Simulation summary

When Na2CaV4O12 in P4/nbm is calculated with HSE06, the calculated minimum direct band gap is 4.44 eV and the calculated fundamental gap including spin–orbit effects is 4.43 eV. Experiment gives it an optical gap of 2.92 eV (at an unstated temperature, on a polycrystal). We ran PBEsol on FePtPdNi5 in P4/mmm and found that its V/N is 11.7 Å³/atom. We ran r2SCAN+rVV10 on Ca3MgTe4 (241) in Cmmm (terminated by Ca2Te2 (out of Ca3MgTe4), with Ca3MgTe4 beneath, from the bulk band edges) and found that its CBM depth below vacuum is 2.55 eV. We ran r2SCAN with spin–orbit coupling on hole-type charge carriers in BiMg2O2(PO4) in Cmcm and found that its Seebeck coefficient α for a doping density of 1e+18/cm³ at 600 K is 803 μV/K, its Seebeck coefficient α for a doping density of 1e+19/cm³ at 600 K is 604 μV/K, its Seebeck coefficient α for a doping density of 1e+20/cm³ at 600 K is 406 μV/K and its Seebeck coefficient α for a doping density of 1e+21/cm³ at 600 K is 210 μV/K. When Nb2Co3Ru3 in Pmmm is calculated with r2SCAN, the G is 116 GPa, the elastic modulus is 295 GPa, the Poisson's ratio is 0.27, the ρ_calc is 10.2 g/cc, the bulk modulus B is 218 GPa and the elastic anisotropy index Aᵁ is 0.77. We ran r2SCAN with HSE06 band edges on a neodymium-for-yttrium substitution (Nd_Y) in YAg2GaS4 in P1 (Wyckoff position 1a at (0.86, 0.08, 0.44), chemical potentials most favourable to the defect) and found that its formation energy at the VBM for charge state +2 is 0.86 eV, its formation energy at the VBM for charge state +1 is -0.02 eV and its formation energy at the VBM for charge state 0 is 0.10 eV. When NaSm2CuS4 in Cmcm is calculated with r2SCAN, the splitting of the top two valence bands is 0.04 eV. When Sc2Ag4In in R-3m is calculated with r2SCAN, the hyperbolic window width is 0.00 eV and the mean imaginary part of the interband dielectric function from 800 to 2500 nm is 27. When F-43m ScNiSb(110) on Fd-3m C(110) is calculated with r2SCAN+rVV10, the minimum distance across the interface d_min is 2.10 angstrom. We ran r2SCAN on L21 Ru2MnGa and found that its shortest Ru–Ga distance is 2.58 angstrom and its shortest Ru–Mn distance is 2.58 angstrom. We ran SCAN on TaCoNi2 in Amm2 ((001) biaxial strain, ε = +3%) and found that its DOS near E_F (about ±0.2 eV) is 0.458 states/eV per atom. We ran WC on MgLaAg2 (10-10) in P63/mmc (film thickness 8.3 Å) and found that its work function Φ is 2.75 eV. We ran PBEsol on CsGeSbI6 in P312 (P = 4 GPa) and found that its lowest optical phonon frequency at Γ (imaginary shown as negative) is -32.85 cm^-1. We ran r2SCAN on Ca2In3 in Fdd2 and found that its R at λ = 450 nm is 55 %, its R at λ = 550 nm is 68 %, its R at λ = 633 nm is 70 % and its R at λ = 650 nm is 70 %. When Rb2BaU2S7 in I4/mmm is calculated with r2SCAN+rVV10, the VBM-referenced center of mass of the occupied U 5f partial DOS is -0.94 eV, the electron occupation of the 3p subshell per sulfur atom is 4.6 and the VBM-referenced center of mass of the occupied S 3p partial DOS is -1.91 eV. When ScWC2 in R-3m is calculated with r2SCAN, the G is 197 GPa, the elastic modulus is 476 GPa, the Poisson's ratio is 0.21, the ρ_calc is 9.46 g/cc, the bulk modulus B is 270 GPa and the elastic anisotropy index Aᵁ is 0.15. When CsFeF3 in C2/c is calculated with r2SCAN+U, the electron effective mass along [001] is 20 m₀ and the m_e* along a is 37 m₀. When TiMoAl6 in Cmmm is calculated with r2SCAN, the V/N is 15.1 Å³/atom. We ran r2SCAN+rVV10 on RbBiTe2 in R-3m and found that its lattice vibrational free energy at 50 K is 12 meV/atom, its lattice vibrational free energy at 100 K is 3 meV/atom, its lattice vibrational free energy at 200 K is -33 meV/atom, its lattice vibrational free energy at 298 K is -81 meV/atom, its lattice vibrational free energy at 600 K is -272 meV/atom and its lattice vibrational free energy at 1000 K is -585 meV/atom. We ran r2SCAN on the 99Ru Mössbauer effect in CrFeRu2 in Amm2 and found that its average isomer shift relative to Ru metal is -0.01 mm/s. We ran HSE06 on Th(C2O4)2·2H2O in C2/c and found that its calculated minimum direct band gap is 5.21 eV, its calculated fundamental gap including spin–orbit effects is 5.16 eV and its calculated direct band gap with SOC is 5.19 eV. When InScGe2O7 in C2 is calculated with SevenNet-l3i5 (machine-learned potential), the V/N is 13.2 Å³/atom. When a-Te41.4Ge31Se27.6 is calculated with HSE06 (remark: a learned potential made the glass), the calculated E_g (without band tails) is 1.506 eV. When Pb2CaS3 in P-3m1 is calculated with r2SCAN, the hole eff. mass (directional harmonic avg.) is 0.269 m₀.